First-principles data

Cs2TlUBr6 in Pmmn was studied in r2SCAN+U, where its theoretical minimum direct band gap equals 2.12 eV and its theoretical electronic band gap Eg with SOC included equals 1.58 eV.

An O-on-F antisite in barium aluminum borate difluoride (BaAl(BO3)F2) in P-62c was studied in r2SCAN with HSE06 band edges, where its ZPL (e⁻ capture at q = 0) equals 5.39 eV, its reorganisation energy λ for electron capture by a centre of charge 0 equals 1.68 eV, its average phonon energy for electron capture in charge state 0 equals 61 meV, its S (Huang–Rhys, lower bound) for e⁻ capture at q = 0 equals 27.6, its classical CC-diagram barrier to nonradiative electron trapping by a defect of charge 0 equals 2.06 eV and its emission maximum assuming radiative electron capture by a center of charge 0 equals 3.72 eV.

Pt3RhO5 in Pmm2 was studied in r2SCAN, where its formation energy equals -0.58 eV per atom.

orthorhombic MnCoSi was studied in PBEsol, where its spin polarization near the Fermi level equals -17.99 % and its max. atomic spin moment ms equals 2.717 Bohr magnetons. As measured, MnCoSi (Pnma) has an ordered moment of 2.6 μB (for Mn, 4.2 K, neutron diffraction).

Within r2SCAN+rVV10, a (001) slab of Cs3AlAs2 in P21/c (Cs-terminated, with Cs and As beneath) is found to have an E_CBM − ESS (lowest unoccupied surface state) of 0.17 eV and a directionally averaged tensile surface stress of 0.2 N/m.

amorphous SiO2/largely crystalline HfO2 with an oxide layer of 75% Gd and 25% Th was studied in r2SCAN with HSE06's opening (remark: a learned potential made the glass; 4f levels left out), where its theoretical electronic band gap of the slab model equals 5.007 eV.

ordered In1.25Ga0.75Te5 in I-4 was studied in r2SCAN+rVV10, where its bulk elastic modulus equals 23 GPa.

Within r2SCAN, double perovskite Sr2MgUO6 is found to have an average longitudinal optical (LO) phonon energy of 59 meV.